DFT results

When RuAl (Pm-3m) at ambient pressure is measured, the volume is 13.39 Å³/atom (diffraction). According to PET-OMAD-S (machine-learned potential), B2 RuAl (under 3 GPa) has an average volume per atom of 13 Å3/atom.
According to rVV10, a sheet of orthorhombic WMoO6 [Amm2] (1-layer-thick film) has an average nearest-neighbor distance of 1.815 angstrom, a vertical height h between the lowest and highest atoms of 6.480 angstrom, a unit cell dimension a of 3.760 angstrom and a lattice parameter b of 3.791 angstrom.
At the PBE+D3(BJ) level, 2H-WSSe (+2% (0001) biaxial strain, out-of-plane dimension fixed) shows an ε(0) of 13.
At the r²SCAN+D4 level, rhombohedral AlSbO3 [R-3] shows a formation energy from the elements of -2.4 eV atom⁻¹.